Simulation summary

1. Zr2SSeTe2 in P3m1, +1.6% uniaxial strain along [11-20]: r²SCAN+D3(BJ) a 3.759 angstrom, unit-cell parameter c 13.32 angstrom, ρ 5.527 g cm⁻³, mean NN distance 2.772 angstrom, minimum distance from S to its nearest neighbors 2.616 angstrom, longest S bond length in the first coordination shell 2.622 angstrom
2. BaSr5O6 in C2/m: HSE a 6.405 angstrom, unit-cell parameter b 11.10 angstrom, unit-cell parameter c 6.399 angstrom, ρ 5.202 g cm⁻³, mean NN distance 2.557 angstrom, conventional unit cell angle β 109.5 °
3. Cs2Ba3(P2O7)2 in P212121: rVV10 a 9.058 angstrom, unit-cell parameter b 9.611 angstrom, unit-cell parameter c 18.824 angstrom; vs measured: a = 9.017, b = 9.606, c = 18.689 Å (296 K, diffraction, on the paper's own axes)
4. Nb2Au in P4/nmm: r²SCAN a 3.378 angstrom, unit-cell parameter c 9.370 angstrom, ρ 11.89 g cm⁻³, mean NN distance 2.834 angstrom
5. PdCrO2 in R-3m: B3LYP a 2.976 angstrom, unit-cell parameter c 18.143 angstrom; vs measured: a = 2.923, c = 18.093 Å (delafossite, 300 K, hexagonal setting, synchrotron X-ray powder diffraction)
6. C18H4Cl4As4S4 in P-1, +1.5% uniaxial strain along [001]: r²SCAN+D3(BJ) a 7.145 angstrom, unit-cell parameter b 8.425 angstrom, unit-cell parameter c 10.05 angstrom, ρ 2.413 g cm⁻³, mean NN distance 1.456 angstrom, minimum distance from C to its nearest neighbors 1.082 angstrom
7. Ba4Zn2Sb3P in Cm: r²SCAN a 15.49 angstrom, unit-cell parameter b 6.868 angstrom, unit-cell parameter c 7.160 angstrom, ρ 5.205 g cm⁻³, mean NN distance 2.925 angstrom, conventional unit cell angle β 115.7 °
8. rock-salt calcium sulfide in Fm-3m: AM05 a 5.650 angstrom; vs measured: a = 5.69 Å (powder, X-ray diffraction)
9. trigonal lithium niobate, +2% biaxial strain in the (0001) plane: r²SCAN a 5.240 angstrom, unit-cell parameter c 13.74 angstrom, ρ 4.509 g cm⁻³, mean NN distance 1.929 angstrom, minimum distance from Li to its nearest neighbors 2.115 angstrom, longest Li bond length in the first coordination shell 2.256 angstrom; vs measured: unstrained LiNbO3 (R3c): a = 5.152, c = 13.834 Å (powder XRD), density = 4700 kg/m³, or 4.7 g/cm³ (single crystal, trigonal 3m)
10. spessartine (Mn3Al2Si3O12): r²SCAN+D4 a 11.580 angstrom; vs measured: a = 11.62 Å (spessartine)
11. LiTaCoAl in F-43m: r²SCAN a 5.901 angstrom, ρ 8.849 g cm⁻³, mean NN distance 2.555 angstrom, shortest interatomic distance 2.555 angstrom
12. HfMn3CuZn in R3m: r²SCAN a 4.649 angstrom, unit-cell parameter c 12.44 angstrom, ρ 10.11 g cm⁻³, mean NN distance 2.470 angstrom
13. BaPd(IO3)4 in P1: HSEsol a 5.770 angstrom, unit-cell parameter b 7.262 angstrom, unit-cell parameter c 7.940 angstrom, unit-cell parameter α 105.19 °, ∠(a, c) 93.90 °, γ 112.90 °
14. Al7As4Sb3 in R3: HSE a 11.01 angstrom, unit-cell parameter c 10.20 angstrom, ρ 3.972 g cm⁻³, mean NN distance 2.509 angstrom, minimum distance from Sb to its nearest neighbors 2.638 angstrom, longest Sb bond length in the first coordination shell 2.658 angstrom
15. A15 Cr3Ir: r²SCAN+D3 a 4.688 angstrom; vs measured: a = 4.678 Å (A15)